triclinic KMg(SO<sub>4</sub>)<sub>2</sub> [P-1, triclinic]; DFT (r2SCAN); J<sub>s</sub> 0.071 T
Al11S16 [P-4m2], pH: 7; a Pourbaix diagram (r2SCAN, with tabulated energies of ions and oxides); ΔG<sub>pbx</sub> (pH 7, 1.23 V) 5.91 eV atom⁻¹; atomic fraction lost to dissolution or gas evolution at pH 7 and 1.23 V (excluding O and H) 59 %
tetragonal Y<sub>2</sub>Rh<sub>3</sub>IrGe<sub>4</sub> (yttrium rhodium iridium germanide) [P-4m2, tetragonal]; DFT (r2SCAN); modulus of rigidity 75.0 GPa; Young's modulus E 193 GPa; Poisson ratio 0.29; volumetric mass density 9.23 g/cm^3; incompressibility K 150 GPa; Ranganathan–Ostoja-Starzewski anisotropy index 0.15
GaAs<sub>1−x</sub>P<sub>x</sub> (x = 0.1875)/Hg<sub>0.25</sub>Zn<sub>0.1875</sub>Mg<sub>0.5625</sub>S heterojunction on GaAs(110); HSE06 + spin-orbit coupling; valence-band edge of GaAs<sub>0.8125</sub>P<sub>0.1875</sub> above that of Hg<sub>0.25</sub>Zn<sub>0.1875</sub>Mg<sub>0.5625</sub>S 1.70 eV; calculated E<sub>g</sub>(GaAs<sub>0.8125</sub>P<sub>0.1875</sub>) 1.43 eV; calculated E<sub>g</sub>(Hg<sub>0.25</sub>Zn<sub>0.1875</sub>Mg<sub>0.5625</sub>S) 2.76 eV
monoclinic intermetallic La<sub>5</sub>Cu<sub>2</sub>Zn<sub>5</sub> [C2/m, monoclinic]; DFT (r2SCAN); calculated band gap E<sub>g</sub> 0.00 eV
monoclinic Ag<sub>2</sub>HgSiTeS<sub>3</sub> [Cm, monoclinic], conduction-band electrons; r2SCAN + spin-orbit coupling (remark: The undoped crystal's own electrons and holes change the coefficient by 10 μV/K or more up to 10¹⁸ per cm³ at 600 K and up to 10¹⁹ at 900 K, and the second set's often at heavier doping and lower temperature too. Those values hang on the gap, and on giving electrons and holes the same relaxation time. r2SCAN usually makes a gap too narrow. HSE06 gives these bands a gap of 1.09 eV); peak τ-scaled power factor σS²/τ at 300 K under the constraint abs(S) ≥ 100 μV K⁻¹ 1.7 ×10¹⁰ W/(m K² s); peak τ-scaled power factor σS²/τ at 600 K under the constraint abs(S) ≥ 100 μV K⁻¹ 6.6 ×10¹⁰ W/(m K² s); peak τ-scaled power factor σS²/τ at 900 K under the constraint abs(S) ≥ 100 μV K⁻¹ 28 ×10¹⁰ W/(m K² s)
triclinic C<sub>13</sub>H<sub>16</sub>AuCl<sub>3</sub>N<sub>2</sub> [P-1, triclinic]; r2SCAN+rVV10; carbon 2p occupation number per atom 2.9; carbon 2p band centre (filled states only, valence band top at zero) -4.78 eV; chlorine 3p occupation number per atom 5.3; chlorine 3p band centre (filled states only, valence band top at zero) -2.65 eV
trigonal YCuTe<sub>2</sub> (yttrium copper telluride) [P3m1, trigonal], Mg<sub>Y</sub> center; r2SCAN+rVV10 with HSE06 band edges; ε(0/-1) − E<sub>v</sub> 0.02 eV; E<sub>c</sub> − ε(0/-1) 1.10 eV
β-AgVO<sub>3</sub> [Cm, monoclinic], v<sub>O</sub> center, site 2a at 0.43 0 0.85; hybrid DFT (HSE06); ε(+2/+1) − E<sub>v</sub> 1.03 eV; E<sub>c</sub> − ε(+2/+1) 1.82 eV; ε(+1/-1) − E<sub>v</sub> 2.27 eV; E<sub>c</sub> − ε(+1/-1) 0.58 eV
Ba8Ag2As2Se3S [P-4m2]; DFT (r2SCAN); volumetric mass density 4.81 g/cm^3; formation energy ΔE<sub>cp</sub> relative to the most competing phases 107 meV/atom; cohesive energy (E<sub>coh</sub>) 3.96 eV atom⁻¹
orthorhombic intermetallic Ti<sub>6</sub>MoCu [Pmmm, orthorhombic]; DFT-LDA; density of states within about 0.4 eV of the Fermi energy 1.357 states/eV per atom
tetragonal intermetallic LaNiGa<sub>3</sub>(100) surface [I-4m2, tetragonal], 6.3 Å film; hybrid DFT (HSE06) (remark: doubtful: it includes the strain energy of another functional's geometry); specific surface energy 1.12 J/m²
rhombohedral PrAuO<sub>3</sub> (praseodymium gold oxide) [R-3c, rhombohedral], on the lattice of PrCuO3; DFT (PBEsol); net spin moment 0.39 μB/atom
B2 ThTe(100)/tetragonal RbN<sub>3</sub>(001) stack; r2SCAN+rVV10; shortest nearest-neighbor distance across the interface 2.28 angstrom; dipole potential step across the interface 0.78 eV
orthorhombic Cs<sub>2</sub>CdSn<sub>3</sub>Se<sub>8</sub> (cesium cadmium tin selenide) [P2<sub>1</sub>2<sub>1</sub>2<sub>1</sub>, orthorhombic], Co<sub>Sn</sub> center, site 4a at 0.23 0.43 0.98; r2SCAN+rVV10 with HSE06 band edges; emission FWHM at 300 K for electron capture in charge state +1 0.38 eV
monoclinic LiMn<sub>2</sub>O<sub>4</sub> (lithium manganese oxide) [C2/m, monoclinic]; r2SCAN+U; electron effective mass in a direction tilted 16 degrees from the perpendicular to the ab plane 0.83 m_e; electron effective mass m<sub>e</sub>* along the b direction 0.98 m_e; electron mass 16° off the a-axis 1.2 m_e